[lab-measured] Bi3B5O12 (Pnma, Z = 4, diffraction): unit cell volume = 937.8 Å³